DFT results

Within MS2, α-bismuth orthotantalate is found to have a calculated minimum vertical gap between the valence and conduction bands of 3.26 eV. Measurements on BiTaO4 (P-1) find a band gap of 3.06 eV (powder, UV-vis diffuse reflectance).
Within r2SCAN+D4, Zr$_2$TeO$_6$ (P2$_1$/c, no. 14) is found to have a magnetic moment of 0.00 μB/atom.
YMnF7 (P21/c) was studied in r2SCAN+U, where its minimum Mn–F interatomic distance equals 1.80 Å and its minimum Y–F interatomic distance equals 2.16 Å.
Ba$_2$AuCu (R3m, no. 160) was studied in HSEsol, where its softest optical mode frequency at q = 0 (negative if unstable) equals 48.22 cm⁻¹.
Within HSE06, Cl at the O position in Lu$_2$ZrO$_5$ (Cmcm, no. 63) (site (0, 0.05, 0.62), multiplicity 8, Wyckoff letter f) is found to have a trap level E$_t$ − E$_v$ (0/+) of 4.70 eV, a trap depth E$_c$ − E$_t$ (0/+) of 1.10 eV, a trap level E$_t$ − E$_v$ (−/0) of 5.25 eV and a trap depth E$_c$ − E$_t$ (−/0) of 0.55 eV.
Ba4Sb3As (P1) was studied in r2SCAN, where its density equals 5.296 g cm⁻³, its ⟨d$_{NN}$⟩ equals 3.087 Å, its cell parameter a equals 6.655 Å, its b equals 7.139 Å, its c lattice constant equals 7.159 Å and its mean nearest-neighbour (NN) separation for antimony equals 2.814 Å.
ordered Zr$_{0.5}$Ti$_{0.5}$Al (P4/mmm, no. 123) was studied in r2SCAN, where its spin polarisation P(E$_F$) equals -13 %.
TaN (11-20) (P-62m)/cubic InP (100) was studied in r2SCAN+rVV10, where its minimum interfacial distance equals 1.73 Å.
Sr2Ag4Zn3Sn (P-4m2) was studied in r2SCAN, where its E$_f$ equals -0.24 eV per atom.
BaSc$_2$Si$_3$O$_{10}$ (P2$_1$/m, no. 11) (at 300 kelvin) was studied in r2SCAN, where its grain-interior phonon thermal conductivity parallel to a at 100 nm grain size equals 3.1 W m-1 K-1, its κ$_L$ along b in a single 100 nm grain equals 2.7 W m-1 K-1 and its lattice thermal conductivity along the c axis within a single 100 nm grain equals 3.2 W m-1 K-1.
Within r2SCAN+U, CuCoP$_2$O$_7$ (P1, no. 1) is found to have a B/G of 2.60, a longitudinal sound velocity v$_L$ of 6.05 km s⁻¹, a shear-wave speed c$_s$ of 3.05 km s⁻¹, a mean sound velocity v$_m$ of 3.42 km s⁻¹, a θ$_{Debye}$ of 459 K and a κ$_{ph}$,min of 1.4 W m-1 K-1.
NaTl$_2$WF$_6$ (C2/m, no. 12) was studied in HSE06, where its calculated electronic band gap equals 1.90 eV.
Within r2SCAN+rVV10, CH14CoN11O7 (I41md) is found to have an energy above hull (E$_{hull}$) of 305 meV atom⁻¹, an atomization energy per atom of 3.87 eV per atom and a density of 2.04 g cm⁻³.
CrUSe$_3$ (Pnma, no. 62) was studied in r2SCAN, where its electronic density of states N(E$_F$) with SO coupling equals 0.49 per eV per atom.
Within HSE06, Ti$_2$SnTaO$_8$ (Cmmm, no. 65) is found to have a calculated electronic band gap of 1.18 eV.
tungstia (Pnma, no. 62) was studied in r2SCAN (remark: no self-trapped carrier was found), where its self-trapping energy E$_{ST}$ for electrons equals 0.00 eV.
Within r2SCAN, Ca2NiCu (P21/m) is found to have an absolute value of eQV_zz/h at the copper nucleus of 14.9 MHz and a highest NQR transition frequency for Cu of 8.37 MHz.
cubic CdTe (100)/chalcopyrite-type ZnSnSb$_2$ (100), fit 3 was studied in r2SCAN+rVV10, where its reversible work per unit area to separate the interface into two free surfaces equals 1.09 J m⁻² and its minimum distance across the interface equals 2.67 Å.
Ag2Au6Ga (Immm) was studied in r2SCAN, where its interband contribution to ε$_2$ at 3 eV equals 6.8 and its interband contribution to ε$_2$ at 5 eV equals 4.7.
Within r2SCAN, SrRh$_2$(SeO$_3$)$_4$ (P2/m, no. 10) (at 600 kelvin) is found to have a cubic anharmonic force as a percentage of the harmonic force at classical thermal displacements of 21, a Γ$_{4ph}$ as a percentage of Γ$_{total}$ for heat-carrying phonons of 21 and a coherence contribution to lattice thermal conductivity in percent of 19.
Within PET-OMat-S (machine-learned potential), Hf$_3$TaPd$_2$ (P4mm, no. 99) is found to have an elastic stiffness coefficient c$_{44}$ of 66.04 GPa, a Voigt-Reuss-Hill Poisson ratio ν$_{VRH}$ of 0.355, a longitudinal sound speed in the polycrystalline material of 3.872 km s⁻¹, a transverse elastic wave velocity in the polycrystal of 1.837 km s⁻¹ and a Debye temperature (elastic) of 230.3 K.
Within HSE06, trifluorophenylboronic acid (P-1, no. 2) is found to have a calculated electronic band gap of 4.59 eV.
Within r2SCAN, Pd2TeSe2 (P21/m) is found to have a Te-site V$_{zz}$ of -12.0 ×10²¹ V/m² and an asymmetry parameter of the electric field gradient at Te of 0.29.
Within r2SCAN+rVV10, Co2MnSb (Fm-3m) (on the lattice of Co2MnGa) is found to have a DOS within ~0.2 eV of E$_F$ of 0.160 states/eV per atom, an average v$_F$ of 9.556 10⁵ m/s, a degree of spin polarisation around E$_F$ of 99.99 % and a maximum atom-resolved spin moment of 3.483 μB.
hexagonal TaS$_2$ (0001)/tetragonal SmSF (001) was studied in r2SCAN+rVV10 with HSE06 band edges (remark: this method failed a lab check: a barrier's change between two metals on one substrate; 4f levels left out), where its n-SBH equals 0.910 eV and its p-SBH equals 1.13 eV.
a-Ge$_{38}$As$_5$Se$_{49}$S$_8$ was studied in r2SCAN+D3 (remark: a learned potential made the glass), where its energy of formation per atom equals -0.162 eV per atom.
Within r2SCAN shifted to the HSE06 gap, Sr2ScPaO6 (P2_1/c, monoclinic) is found to have a n$_∞$ of 1.93, an ion-clamped dielectric constant of 3.72, a real refractive index (589 nm) of 1.96, an optical birefringence (λ → ∞) of 0.013, a Δn at 589 nm of 0.014 and an Abbe coefficient of 44.
Within HSE06, Ba$_6$Mn$_5$O$_{16}$ (Cmce, no. 64) is found to have an ion-clamped dielectric constant of 4.63, a refractive index n of 2.15, a n$_{max}$ − n$_{min}$ of 0.177, a normal-incidence reflectivity from ε$_∞$ of 0.134 and an electronic contribution to the polarizability of 49.4 Å³ per formula unit.
Within HSE06, a (100)-oriented surface of Na$_3$CoO$_2$ (P4$_2$/mnm, no. 136) (film 9.3 angstroms in thickness) is found to have a maximum atom-resolved spin moment of 1.873 μB.
MoCoCu$_2$ (P4/mmm, no. 123) was studied in PBEsol, where its volume per atom equals 12.2 A^3/atom.
Ga$_7$Al$_5$ (C2/m, no. 12) was studied in r2SCAN, where its elastic shear modulus equals 8.8 GPa, its elastic modulus (E) equals 25.5 GPa, its negative ratio of transverse to axial strain equals 0.44, its density equals 5.12 g cm⁻³, its bulk modulus equals 67.3 GPa and its elastic anisotropy (universal index) equals 2.6.
Within r2SCAN + SOC, Sc$_2$Mn$_3$Co (C2/m, no. 12) is found to have a magnetocrystalline anisotropy constant of 0.84 MJ/m³, an anisotropy energy E$_{ani}$ of 0.12 meV per magnetic atom, a magnetic anisotropy field H$_K$ of 7.2 T, a magnetic hardness parameter of 3.50, an upper bound on (BH)_max of 17 kJ/m³ and a spin part of the magnetisation of 0.29 T.